Calculated properties

With r2SCAN, we obtain for Ba2WO3F4 [Cc] a calculated Eg of 4.24 eV.
Calculations on LiYOTe [P4/nmm] with r2SCAN shifted to the HSE06 gap yield an ordinary refractive index at 589 nm of 2.60 and a refractive index nc at 589 nm of 2.48.
Calculations on Na2LiCdCl5 [Cmc2_1] with r2SCAN shifted to the HSE06 gap yield an E_onset (direct absorption, α = 1/μm) of 5.49 eV, a calculated optical absorption onset relative to Eg of 0.35 eV, an E_onset (direct absorption, α = 10/μm) of 5.91 eV, a direct absorption coefficient at 589 nm of 0.00 per μm and a limiting efficiency of a 0.5-micrometre-thick solar cell based on the direct absorption spectrum of 0.0 %.
With r2SCAN, we obtain for Zn2SeS [R3m] a stiffness coefficient c11 of 123 GPa, a stiffness coefficient c12 of 49.0 GPa, a stiffness coefficient c13 of 41.1 GPa, a stiffness coefficient c33 of 133 GPa, a stiffness coefficient c44 of 28.2 GPa and a stiffness coefficient c14 of -11.9 GPa.
Calculations on BaSrGe2 [Pmc21] with r2SCAN+rVV10 yield a density of states within about 0.4 eV of the Fermi energy of 0.369 states/eV per atom.
With r2SCAN+U, we obtain for CuP2TeO8 [P21/m] a Cu-site Vzz of -15.4 ×10²¹ V/m², a Cu-site field-gradient asymmetry parameter of 0.36, an abs(CQ) for Cu of 81.9 MHz, a maximum copper nuclear quadrupole resonance (NQR) frequency of 41.8 MHz, a Te-site Vzz of -41.5 ×10²¹ V/m² and a Te-site field-gradient asymmetry parameter of 0.24.
Calculations on yttrium chromite [Pnma] (uniaxially strained by +0.8% along [100]) with HSE06 (remark: not the ground state) yield a largest atomic spin magnetic moment of 2.841 μB. Experimentally, unstrained YCrO3 (orthorhombic perovskite, Pnma) has an ordered moment of 2.45 μB (for Cr, 12 K, neutron powder diffraction).
With r2SCAN, we obtain for Rh2PtIn [I-4m2] a NN Rh–In separation of 2.79 Å, a NN Rh–Pt separation of 2.79 Å and a shortest Rh–Rh distance of 2.79 Å.